Simulation summary

Formula, Symmetry, Case, Theory, Remark, Result, measured
ScCuAu4Zn2, "R-3m, rhombohedral", -, r2SCAN, -, D(EF) with spin-orbit interaction 0.33 per eV per atom, -
GaAlF6, "R-3, rhombohedral", at 600 K, r2SCAN, -, wavenumber below which vibrational modes carry 50% of the heat current 98 1/cm; wavenumber below which vibrational modes carry 90% of the heat current 311 1/cm, -
Cu2TlAlSe2S2, "P1, triclinic", -, r2SCAN, -, E_form -0.58 eV atom⁻¹, -
MgZn3S4, "I-42m, tetragonal", Zn-on-S antisite, DD-RSH-CAM, -, E(+2/+1) - E_VBM 2.62 eV; E_CBM - E(+2/+1) 1.79 eV; E(+1/0) - E_VBM 2.75 eV; E_CBM - E(+1/0) 1.66 eV; E(0/-1) - E_VBM 3.78 eV; E_CBM - E(0/-1) 0.63 eV, -
KHBr2, R-3m, -1.2% uniaxial strain along [1-100], HSE06, -, frequency of the lowest Γ-point optical mode (negative values denote imaginary frequencies) 51.39 1/cm, -
I-42m Zr3GeO8(001) on P21/m ZrS3(001), -, -, r2SCAN+rVV10, -, interfacial work of separation 0.35 J m⁻²; d_min (film–substrate) 3.15 Å, -
Y2CoNiZn, "Imm2, orthorhombic", -, r2SCAN, -, logarithmic derivative of the magnetic moment with respect to volume 2.46; bulk modulus 87.5 GPa, -
Cs4Au2BiAs, "Amm2, orthorhombic", -, HSE06, -, theoretical energy gap 1.54 eV, -
InAlSb2, "P-4m2, tetragonal", O dopant on a Sb site, HSE06, -, E(+1/-1) - E_VBM 0.51 eV; E_CBM - E(+1/-1) 0.75 eV, -
SrCaY2Te4, P2/m, -, r2SCAN+rVV10, -, imaginary part of the dielectric constant due to interband transitions at 3 eV 2.8; imaginary part of the dielectric constant due to interband transitions at 5 eV 8.6, -
(010) BPH4 surface, "Pmn21, orthorhombic", -, r2SCAN+rVV10, -, surface ionisation energy 7.32 eV, -
Y2RhIr3Ga4, "P-4m2, tetragonal", -, r2SCAN, -, unscreened Drude plasma energy 4.14 eV; minimum unscreened ħω_p over polarizations 3.36 eV; lowest-energy plasmon 13.91 eV; Q_LSP (−ε′/ε″) at 633 nm 0.10; absorptance averaged over the solar spectrum in the opaque limit 41 %; T_lum (film thickness 10 nm) 23 %, -
HfZrO4, "Pc, monoclinic", "vacancy–vacancy defect pair (V_O–V_Zr), an ordered alloy", r2SCAN, the host may rearrange around v_O–v_Zr(+2); a lower state of v_O–v_Zr(+2) may be missing; v_Zr(0) can rearrange into a lower defect; the host may rearrange around v_Zr(0); v_Zr can rearrange into a lower defect, "binding energy of the complex (V_O^{+2} + V_Zr^{0} → (V_O-V_Zr)^{+2}, positive if bound) 1.40 eV", -
KZrF5, "Immm, orthorhombic", -0.5% biaxial strain in the (001) plane, r2SCAN+SOC, -, E(ε) − E(0) 0.357 meV atom⁻¹; mean in-plane stress σ∥ (positive = tensile) -0.573 GPa, -
TaNb2Mo3, P4/mmm, -, PBEsol with spin–orbit coupling, -, ρ (I ∥ a) at room temperature 4.3 μΩ·cm; resistivity parallel to c at room temperature 5.5 μΩ·cm, -
hexagonal GeSb2Te4, R-3m, -, r2SCAN+rVV10, without LO-TO splitting, highest optical phonon frequency at Γ 173 1/cm, "GeSb2Te4 (alloy, R-3m): highest zone-centre phonon = 172.5 cm⁻¹ (film, Raman scattering at 633 nm)"